{"compound": "NiIrAsO6", "space_group": "P-31c", "method": "r2SCAN+U", "stiffness matrix element C11 [GPa]": 357, "stiffness matrix element C12 [GPa]": 169, "stiffness matrix element C13 [GPa]": 88.2, "stiffness matrix element C33 [GPa]": 192, "stiffness matrix element C44 [GPa]": 72.3, "stiffness matrix element C15 [GPa]": -5.9}
{"compound": "HgCd₂Te₂Se", "space_group": "Cmc2₁, orthorhombic", "system": "Li(Hg), in the growth that favours it most", "method": "r2SCAN+rVV10 with HSE06 band edges", "formation energy for E_F in the middle of the band gap [eV]": 0.26}
{"compound": "Sc4Au3Al", "space_group": "R-3m", "system": "at 3 GPa", "method": "r2SCAN meta-GGA", "lowest zone-centre optic mode frequency (negative when imaginary) [1/cm]": 35.54}
{"compound": "CrB-type yttrium monosilicide", "method": "r2SCAN meta-GGA", "unit-cell edge length a [angstrom]": 4.285, "b-axis lattice constant [angstrom]": 10.57, "c-axis lattice parameter [angstrom]": 3.836, "D_calc [g/cm³]": 4.472, "nearest-neighbor distance averaged over all atoms [angstrom]": 2.726, "lab value": "a = 4.251, b = 10.526, c = 3.826 Å (on the paper's own axes), density 4.515 g/cm³ (X-ray)"}
{"compound": "SiSb₂Te₄", "space_group": "R3̄m, rhombohedral", "method": "DFT-LDA", "computed smallest valence-to-conduction band gap at the same k-point [eV]": 0.283}
{"compound": "Ba₂P₇Cl", "space_group": "P2₁/m, monoclinic", "method": "r2SCAN+rVV10", "specific heat at constant volume at 298 K [J g⁻¹ K⁻¹]": 0.416}
{"compound": "Ag₇Hf₆F₃₁", "space_group": "R3̄, rhombohedral", "method": "r2SCAN shifted to the HSE06 gap", "n_⊥c (λ = 589 nm)": 1.66, "refractive index for 589 nm light polarised parallel to the c-axis": 1.67}
{"compound": "HfZrTiS₆", "space_group": "P3m1, trigonal", "system": "-0.75% uniaxial strain along [11-20]", "method": "HSE06+D3(BJ)", "computed bandgap energy [eV]": 0.9}
{"compound": "BaNi2Zn9", "space_group": "I41/amd", "method": "r2SCAN meta-GGA", "formation energy per atom [eV atom⁻¹]": -0.2}
{"compound": "AlSI", "space_group": "Pca21", "method": "rev-vdW-DF2", "D_calc [g/cm³]": 3.36, "E_hull (compound itself excluded from the hull) [meV atom⁻¹]": -3}
{"compound": "K2TlCaCl6", "space_group": "P21/c", "method": "r2SCAN+rVV10", "Ca–Cl nearest-neighbor distance [angstrom]": 2.71, "Tl–Cl nearest-neighbor distance [angstrom]": 2.80, "K–Cl nearest-neighbor distance [angstrom]": 3.08}
{"compound": "Hf₃Ni₂CuAl₃", "space_group": "P6̄2m, hexagonal", "method": "r2SCAN meta-GGA", "compression modulus [GPa]": 151}
{"compound": "ZrTaNb₁₄", "space_group": "Cmmm, orthorhombic", "method": "r2SCAN meta-GGA", "hyperbolic bandwidth [eV]": 0.00, "mean imaginary part of the interband dielectric function from 800 to 2500 nm": 26}
{"compound": "BiZn₂VO₆", "space_group": "Pnma, orthorhombic", "method": "r2SCAN meta-GGA", "optical dielectric constant": 4.46, "lowest optical phonon frequency ω_opt(Γ) [1/cm]": 35, "highest Γ-point phonon frequency including LO–TO splitting [1/cm]": 950, "average frequency ω_avg of the polar lattice vibrations [1/cm]": 100}
{"compound": "CaIr₃Sn₂", "space_group": "P6/mmm, hexagonal", "method": "r2SCAN meta-GGA", "density of electronic states at ε_F [per eV per atom]": 0.46}
{"compound": "C₁₀H₁₀BiN₁₁", "space_group": "Cmc2₁, orthorhombic", "method": "r2SCAN + spin-orbit coupling", "energy separation of the spin-split valence bands [meV]": 5, "magnitude of the conduction-band spin splitting [meV]": 57, "spin-splitting strength α in the conduction band [eV Å]": 0.29}
{"compound": "BaHoCuTe₃", "space_group": "Cmcm, orthorhombic", "method": "r2SCAN+rVV10", "average electron effective mass [m_0]": 0.48}
{"compound": "Zn2InTaN4", "space_group": "Pmn21", "method": "r2SCAN meta-GGA", "highest infrared-active longitudinal optical mode frequency [1/cm]": 815}
{"compound": "zirconium triselenide", "space_group": "P2₁/m, monoclinic", "method": "HSE06 hybrid DFT", "computed direct gap E_g^dir [eV]": 1.38}
{"compound": "Y₂CoAl₄Si₂", "space_group": "I4/mmm, tetragonal", "method": "r2SCAN meta-GGA", "V/N [A^3/atom]": 18}
{"compound": "bixbyite In2O3", "space_group": "Ia-3", "system": "Al on In's site next to C on O's site", "method": "HSE06 hybrid DFT", "remark": "Al_In–C_O(+6) may not be converged; C_O(+6) may not be converged", "pair binding energy (energy cost of separating the pair) for Fermi level at the host's own trapped hole's level [eV]": 0.97, "pair binding energy (energy cost of separating the pair) for Fermi level in the middle of the gap [eV]": 1.26}
{"compound": "BaSr3Mg2SbAs3", "space_group": "Cm", "method": "HSE06 hybrid DFT", "average electron effective mass [m_0]": 0.18}
{"compound": "Ti₄AlCN₂", "space_group": "P6₃/mmc, hexagonal", "method": "r2SCAN meta-GGA", "density of electronic states at ε_F [per eV per atom]": 0.43}
{"compound": "CaMgPtGa", "space_group": "Cmc2₁, orthorhombic", "method": "r2SCAN meta-GGA", "interband imaginary permittivity ε″ at 3 eV": 11, "interband imaginary permittivity ε″ at 5 eV": 4.1}